{"compound": "Yb-124 (Ba₂YbCu₄O₈)", "method": "DFT-r2SCAN", "ΔE_hull [meV per atom]": 0.0, "cohesion energy [eV/atom]": 4.79, "density of states at the Fermi energy [per eV per atom]": 0.16, "unenhanced Sommerfeld coefficient γ [mJ/(mol K²)]": 5.5, "theoretical density [g/cc]": 6.90}
{"compound": "SrCePt₂As₂", "space_group": "P3̄m1, No. 164", "method": "DFT-r2SCAN", "ΔE_hull [meV per atom]": 0.0, "cohesion energy [eV/atom]": 5.11, "density of states at the Fermi energy [per eV per atom]": 0.77, "unenhanced Sommerfeld coefficient γ [mJ/(mol K²)]": 10.92, "theoretical density [g/cc]": 9.37, "energy of formation including the spin-orbit interaction [eV/atom]": -1.277}
{"compound": "Pt2NiSi3", "space_group": "R3m", "method": "PBEsol+DMFT", "Sommerfeld parameter γ [mJ/(mol K²)]": 6.000}
{"compound": "TaFeRuGa", "space_group": "F4̄3m, No. 216", "method": "DFT-r2SCAN", "vibrational entropy at 50 K [J/(mol K)]": 5.6, "vibrational entropy at 100 K [J/(mol K)]": 29.2, "vibrational entropy at 200 K [J/(mol K)]": 78.0, "vibrational entropy at 298 K [J/(mol K)]": 113.2, "vibrational entropy at 600 K [J/(mol K)]": 180.0, "vibrational entropy at 1000 K [J/(mol K)]": 230.4}
{"compound": "AuSn5P4", "space_group": "I4/mmm", "method": "DFT-r2SCAN", "ΔE_hull [meV per atom]": 62, "cohesion energy [eV/atom]": 3.34, "density of states at the Fermi energy [per eV per atom]": 0.39, "unenhanced Sommerfeld coefficient γ [mJ/(mol K²)]": 9.2, "theoretical density [g/cc]": 6.98, "energy of formation including the spin-orbit interaction [eV/atom]": -0.004}
{"compound": "AuF", "space_group": "P2₁/m, No. 11", "method": "r2SCAN+rVV10", "ΔE_hull [meV per atom]": 36, "cohesion energy [eV/atom]": 3.10, "density of states at the Fermi energy [per eV per atom]": 0.06, "unenhanced Sommerfeld coefficient γ [mJ/(mol K²)]": 0.26, "theoretical density [g/cc]": 12.27, "energy of formation including the spin-orbit interaction [eV/atom]": -0.749}
{"compound": "rutile VO₂", "method": "PBEsol+DMFT", "Sommerfeld parameter γ [mJ/(mol K²)]": 21.351}
{"compound": "Co₄PdNi", "space_group": "P6̄m2, No. 187", "method": "PBEsol+DMFT", "Sommerfeld parameter γ [mJ/(mol K²)]": 105.96}
{"compound": "BaCaMgSbP", "space_group": "Cmc2₁, No. 36", "method": "r2SCAN+rVV10", "vibrational entropy at 50 K [J/(mol K)]": 22.5, "vibrational entropy at 100 K [J/(mol K)]": 65.0, "vibrational entropy at 200 K [J/(mol K)]": 133.0, "vibrational entropy at 298 K [J/(mol K)]": 178.5, "vibrational entropy at 600 K [J/(mol K)]": 263.0, "vibrational entropy at 1000 K [J/(mol K)]": 326.0}
{"compound": "Sc₅SiTe₄", "space_group": "I4/m, No. 87", "method": "DFT-r2SCAN", "ΔE_hull [meV per atom]": 23, "cohesion energy [eV/atom]": 4.63, "density of states at the Fermi energy [per eV per atom]": 0.43, "unenhanced Sommerfeld coefficient γ [mJ/(mol K²)]": 10.2, "theoretical density [g/cc]": 5.14, "energy of formation including the spin-orbit interaction [eV/atom]": -1.236}
{"compound": "WMoB", "space_group": "Fmmm", "method": "DFT-r2SCAN", "ΔE_hull [meV per atom]": 49, "cohesion energy [eV/atom]": 6.90, "density of states at the Fermi energy [per eV per atom]": 0.61, "unenhanced Sommerfeld coefficient γ [mJ/(mol K²)]": 4.35, "theoretical density [g/cc]": 13.18, "energy of formation including the spin-orbit interaction [eV/atom]": -0.294}
{"compound": "LaMg2Zn3", "space_group": "P6/mmm", "method": "DFT-r2SCAN", "ΔE_hull [meV per atom]": 54, "cohesion energy [eV/atom]": 2.19, "density of states at the Fermi energy [per eV per atom]": 0.40, "unenhanced Sommerfeld coefficient γ [mJ/(mol K²)]": 5.58, "theoretical density [g/cc]": 5.21}
{"compound": "YRh₄Ga₂", "space_group": "Pnma, No. 62", "method": "DFT-r2SCAN", "ΔE_hull [meV per atom]": 0.0, "cohesion energy [eV/atom]": 5.26, "density of states at the Fermi energy [per eV per atom]": 0.48, "unenhanced Sommerfeld coefficient γ [mJ/(mol K²)]": 7.98, "theoretical density [g/cc]": 9.76}
{"compound": "Ag₂ReCl₆", "space_group": "R3̄, No. 148", "method": "r2SCAN+rVV10", "vibrational entropy at 50 K [J/(mol K)]": 77.4, "vibrational entropy at 100 K [J/(mol K)]": 159.3, "vibrational entropy at 200 K [J/(mol K)]": 279.9, "vibrational entropy at 298 K [J/(mol K)]": 360.9, "vibrational entropy at 600 K [J/(mol K)]": 512.1, "vibrational entropy at 1000 K [J/(mol K)]": 625.5}
{"compound": "melilite-type Dy₂Be₂GeO₇", "method": "DFT-r2SCAN", "vibrational entropy at 50 K [J/(mol K)]": 12, "vibrational entropy at 100 K [J/(mol K)]": 47, "vibrational entropy at 200 K [J/(mol K)]": 126, "vibrational entropy at 298 K [J/(mol K)]": 197, "vibrational entropy at 600 K [J/(mol K)]": 364, "vibrational entropy at 1000 K [J/(mol K)]": 505}
{"compound": "Ni₆Zn₂N", "space_group": "Fm3̄m, No. 225", "system": "(111) surface plane, 12.5 Å slab", "method": "PBEsol+DMFT", "Sommerfeld parameter γ [mJ/(mol K²)]": 17.694}
{"compound": "Hg3BeS4", "space_group": "I-42m", "method": "r2SCAN, harmonic, at constant volume", "Cv (r2SCAN, harmonic, T = 298 K) [J/(mol K)]": 179.2}
{"compound": "K₅V₃Br₁₂", "space_group": "P6̄2m, No. 189", "method": "r2SCAN+U+rVV10", "ΔE_hull [meV per atom]": 8, "density of states at the Fermi energy [per eV per atom]": 0.41, "unenhanced Sommerfeld coefficient γ [mJ/(mol K²)]": 19.2, "theoretical density [g/cc]": 3.66}
{"compound": "YSc2Ag4Si4", "space_group": "Immm", "method": "DFT-r2SCAN", "ΔE_hull [meV per atom]": 33, "cohesion energy [eV/atom]": 4.32, "density of states at the Fermi energy [per eV per atom]": 0.23, "unenhanced Sommerfeld coefficient γ [mJ/(mol K²)]": 5.9, "theoretical density [g/cc]": 6.06}
{"compound": "Zr₄Mo₂Ga₃C₃", "space_group": "C2/c, No. 15", "method": "DFT-r2SCAN", "ΔE_hull [meV per atom]": 26, "cohesion energy [eV/atom]": 6.13, "density of states at the Fermi energy [per eV per atom]": 0.32, "unenhanced Sommerfeld coefficient γ [mJ/(mol K²)]": 9.0, "theoretical density [g/cc]": 7.26}
{"compound": "FeCo₆Ge", "space_group": "P6̄m2, No. 187", "method": "PBEsol+DMFT", "Sommerfeld parameter γ [mJ/(mol K²)]": 64.376}
{"compound": "CsAgMnTe₃", "space_group": "P2₁/m, No. 11", "method": "r2SCAN+rVV10", "ΔE_hull [meV per atom]": 92, "cohesion energy [eV/atom]": 3.06, "density of states at the Fermi energy [per eV per atom]": 0.39, "unenhanced Sommerfeld coefficient γ [mJ/(mol K²)]": 5.52, "theoretical density [g/cc]": 5.94, "energy of formation including the spin-orbit interaction [eV/atom]": -0.568}
{"compound": "NiCrO₄", "space_group": "Cmcm, No. 63", "method": "harmonic phonons (r2SCAN, with PBEsol+U's Born charges)", "phonon entropy at 298 K calculated with r2SCAN [J/(mol K)]": 102.6, "Cv (r2SCAN, harmonic, T = 298 K) [J/(mol K)]": 107.4, "largest vibrational wavenumber at the Brillouin-zone centre (r2SCAN, LO shift omitted) [1/cm]": 976, "r²SCAN minimum phonon frequency (negative if imaginary, otherwise set to 0) [1/cm]": 0, "softest optical mode frequency at the Γ point (r2SCAN, negative for an unstable mode) [1/cm]": 155, "mean vibrational frequency from the r²SCAN functional [1/cm]": 418, "measured": "highest zone-centre phonon = 925 cm⁻¹ (powder, infrared absorption)"}
{"compound": "Ti2In", "space_group": "P63/mmc", "method": "DFT-r2SCAN", "softest optical mode frequency at q = 0 (negative if unstable) [1/cm]": 55.18, "αV/3 (300 K) [ppm/°C]": 10.10, "CTE perpendicular to c at room temperature [ppm/°C]": 9.749, "c-axis coefficient of thermal expansion (CTE) at room temperature [ppm/°C]": 10.80, "macroscopic Grüneisen parameter at room temperature": 1.586, "heat capacity at constant pressure (300 K) [J/(mol K)]": 73.62}